DFT results

Ni5ZnB2 [Immm] by r²SCAN -> bulk modulus 199 GPa
La3Y2Sn3 [P6_3/mcm, no. 193] by r²SCAN -> bulk modulus 52 GPa
NiRh2Sn4 [R-3m, no. 166] by r²SCAN -> bulk modulus 122 GPa
Ga2Se5 [I4/m, no. 87] by r2SCAN+rVV10 -> bulk modulus 30 GPa
SnGeO4 [I41/a] by r²SCAN -> bulk modulus 196 GPa
Sr3GaSb3 [P21/c] by r2SCAN+rVV10 -> bulk modulus 39 GPa [experiment: bulk modulus 39.4 GPa (polycrystal, 98% dense, 300 K, ultrasonic sound velocities)]
Hf2InO [P63/mmc] by SevenNet-0 (machine-learned potential) (remark: doubtful: it relaxed to a cell whose proportions differ from the given one's by over 8%) -> bulk modulus 164 GPa
TbPdSb2 [P4/nmm, no. 129] by r²SCAN -> bulk modulus 75 GPa
Ca3Ga2GeSi [Imm2] by r²SCAN -> bulk modulus 54 GPa
In7VAs8S32 [I-4, no. 82] by r2SCAN+rVV10 -> bulk modulus 23 GPa
La6PtO12 [R-3] by r²SCAN -> bulk modulus 125 GPa
La3Ni2O7 [Cmcm, no. 63] by r2SCAN+U -> bulk modulus 156 GPa [experiment: bulk modulus 143.6 GPa (bilayer Ruddlesden-Popper (2222), single crystal, high-pressure single-crystal XRD)]